First-principles data

cubic Sr8CaCu4Re3O24 (space group Pm-3m)
functional: DFT-r2SCAN
computed E_g: 0.1 eV

monolayer h-BN on NbSe2
functional: r2SCAN+rVV10 with HSE06 band edges
Φ_Bn: 4.577 eV
Φ_Bp: 1.044 eV

β-AlIn0.5Ga0.5O3/β-Al0.5In0.25Ga1.25O3 heterojunction, (010) orientation, at the in-plane lattice constant of β-In0.25Ga1.75O3
functional: a dielectric-dependent hybrid + spin-orbit coupling
conduction band offset ΔE_c (positive if lower in β-AlIn0.5Ga0.5O3): 0.115 eV
computed energy gap of β-AlIn0.5Ga0.5O3: 5.085 eV
computed energy gap of β-Al0.5In0.25Ga1.25O3: 5.067 eV

glassy Sb-S-Te (29 at.% S and 12 at.% Te, balance Sb)
functional: r2SCAN+rVV10
remark: a learned potential made the glass
density (d): 5.233 g/cm3
Young's modulus of elasticity: 23.663 GPa
average number of nearest neighbors per atom: 2.720
average bond distance: 2.728 Å
formation energy per atom: -0.039 eV atom⁻¹

rhombohedral MgCdSeS (space group R3m), (10-14) facet, top layer Cd, then Se, from the bulk band edges
functional: r2SCAN+rVV10
surface IP: 5.6 eV

orthorhombic CaMg2Ir (space group Cmcm), (001)-plane biaxial strain: -0.5%
functional: DFT-r2SCAN
a: 4.222 Å
length of lattice vector b: 10.33 Å
c-axis lattice parameter: 8.036 Å
theoretical density: 5.322 g/cm3
mean NN distance: 2.776 Å
smallest first-neighbour distance of iridium: 2.701 Å

Pt16Sn16S15 (space group R3)
functional: DFT-r2SCAN
energy relative to the most stable decomposition products: 49 meV/atom

tetragonal TaNb6W (space group P4/mmm)
functional: DFT-r2SCAN
optical reflectivity R at 450 nm: 55 %
optical reflectivity R at 550 nm: 53 %
optical reflectivity R at 633 nm: 54 %
optical reflectivity R at 650 nm: 55 %

monoclinic ZnSnAsP (space group Cc), 600 K
functional: DFT-r2SCAN
100 × F_cubic/F_harmonic at classical thermal displacements: 24
four-phonon share of heat-carrying phonon scattering in per cent: 17
Wigner coherence term as a percentage of total κ_L: 1

monoclinic Ti2MnSe6 (space group C2/m), vanadium-for-Ti substitution, site fraction 1/6
functional: r2SCAN+rVV10
average DOS within approximately ±0.4 eV of the Fermi level: 0.289 states/eV per atom
electron spin polarization in an energy window around E_F: 49.37 %
net spin magnetization integrated over the cell: 10.37 μB
maximum site-projected spin moment: 3.307 μB

tetragonal CaScPt2 (space group P4/mmm)
functional: DFT-r2SCAN
ρλ along the worst axis: 11.0 ×10⁻¹⁶ Ω m²

MgHg4O5 (space group I4/m)
functional: DFT-PBEsol
formation enthalpy: -0.7 eV atom⁻¹

Cd3Zn3S2Te4 (space group P3m1)
functional: Stillinger-Weber (force field)
remark: without LO-TO splitting
highest-frequency Γ mode without LO–TO splitting: 390 cm^-1

tetragonal VFe4Ir15 (space group P4/mmm)
functional: DFT-r2SCAN
average Bader charge of V: 1.42 e
average Bader charge of Fe: 0.91 e
average Bader charge of Ir: -0.34 e

hexagonal Ba3Sr3ZnIn2 (space group P-62m)
functional: DFT-r2SCAN
formation enthalpy: -0.3 eV atom⁻¹

AgZn2InS4 (space group I-42m), Zn on In's site, in the growth that favours it most
functional: r2SCAN with HSE06 band edges
remark: further charges may be stable
E_f(q = +1, E_F = E_VBM): 1.04 eV
E_f(q = -1, E_F = E_VBM): 1.35 eV

orthorhombic Y5MgRh6 (space group Immm)
functional: DFT-r2SCAN
Re ε_r at 633 nm wavelength: -5.2
imaginary part of the dielectric function at 633 nm: 11

CaLa2CBi (space group P4/mmm)
functional: r2SCAN+rVV10
Re ε_r at 633 nm wavelength: 7.6
imaginary part of the dielectric function at 633 nm: 7.1

orthorhombic Sr2MgBiSb (space group Cmc2_1)
functional: r2SCAN+rVV10
elastic stiffness C44: 16.3 GPa
elastic stiffness C55: 28.0 GPa
elastic stiffness C66: 30.6 GPa

tetragonal Li2MgAl20 (space group I4mm)
functional: DFT-r2SCAN
magnetization M: 0.0 μB per atom

cubic Sr4Al6O12Te (space group I-43m)
functional: DFT-r2SCAN
principal EFG component V_zz at the Sr site: 6.66 ×10²¹ V/m²
asymmetry parameter η of the Sr EFG tensor: 0.00
absolute value of the nuclear quadrupole coupling constant of strontium: 49.1 MHz
highest zero-field quadrupole resonance frequency of the Sr nuclei: 8.19 MHz
principal EFG component V_zz at the Al site: 1.41 ×10²¹ V/m²
asymmetry parameter η of the Al EFG tensor: 0.00

FrKNaSb (space group P-3m1), on the lattice of FrRbNaSb
functional: B1WC
computed E_g: 0.9 eV

monoclinic PtCrSe4 (space group C2/m)
functional: r2SCAN+rVV10
exfoliation energy per unit area: 28.6 meV/Å^2
exfoliation energy per atom: 111 meV/atom
exfoliation energy E_exf with the layer frozen at its bulk geometry: 37.4 meV/Å^2
E_exf (lower-energy stacking): 29.3 meV/Å^2
single-layer electronic density of states at the Fermi energy: 0.41 per eV per atom

hexagonal H (space group P6_3/mmc)
functional: PET-MAD-S 1.6+D3(BJ) (machine-learned potential)
remark: doubtful: it relaxed to a cell whose proportions differ from the given one's by over 8%
lowest optical-branch frequency at the BZ center (negative for an imaginary mode): -295.9 cm^-1

YAB (YAl3(BO3)4) (space group R32)
functional: DFT-r2SCAN
Raman shift of the strongest line: 1023 cm^-1
integrated intensity of the strongest Raman line as a percentage of the total: 28
Raman efficiency of the strongest peak: 11 ×10⁻⁹ per cm per sr
Raman efficiency (total): 41 ×10⁻⁹ per cm per sr
Tr(ε_∞)/3: 3.08

trigonal Mg6Au10Zn (space group P-31m)
functional: DFT-r2SCAN
principal EFG component V_zz at the Mg site: 0.90 ×10²¹ V/m²
asymmetry parameter η of the Mg EFG tensor: 0.33
absolute value of the nuclear quadrupole coupling constant of magnesium: 4.31 MHz
highest zero-field quadrupole resonance frequency of the Mg nuclei: 1.27 MHz

zirconium disulfide/CdPSe3 heterobilayer
functional: r2SCAN+rVV10 with HSE06 band edges
remark: this method failed a lab check: barrier for holes
valence band offset ΔE_v (positive if lower in ZrS2): 0.717 eV

MgK2SiSe4 (space group I-42m)
functional: mBEEF
electron band mass: 0.32 m_e

triclinic K2Zn(H2P2O7)2·2H2O (space group P-1), Zn interstitial
functional: r2SCAN with HSE06 band edges
remark: further charges may be stable
unpaired electron count at charge +2: 0.00
unpaired electron count at charge +1: 1
unpaired electron count at charge 0: 0.00

orthorhombic ZnGaCrO4 (space group Imma)
functional: r2SCAN+U
G: 84.1 GPa
Young's modulus of elasticity: 221 GPa
Poisson's ratio ν: 0.31
theoretical density: 5.76 g/cm3
bulk modulus of elasticity: 198 GPa
Ranganathan–Ostoja-Starzewski anisotropy index: 0.43

TlInS2 (space group C2/c)
functional: r2SCAN+rVV10 shifted to the HSE06 gap
long-wavelength index of refraction: 2.58
electronic part of the relative permittivity (ε_el): 6.65
index of refraction at 589 nm: 2.84
birefringence Δn at long wavelengths: 0.134
birefringence value (Δn) at λ = 589 nm: 0.252
absorption threshold for vertical transitions at α = 1 μm⁻¹: 2.29 eV
lab value: refractive index = 2.56 (in the basal plane, 300 K, Wemple-DiDomenico fit to the index from reflection and transmission), electronic permittivity = 6.55 (in the basal plane, 300 K, Wemple-DiDomenico fit to the visible and near-infrared index)

monoclinic Na5Fe3F14 (space group P2_1/c)
functional: r2SCAN+U
Curie temperature: 87 K
molecular-field ordering temperature: 207 K
T_CW: -195 K
bandwidth of spin-wave excitations: 30 meV
magnon stiffness constant D: 75 meV Å²
exchange stiffness A: 0.54 pJ/m
lab value: Na5Fe3F14 (γ, P42212): Curie temperature = 90 K (powder), Curie-Weiss temperature = -95 K (powder)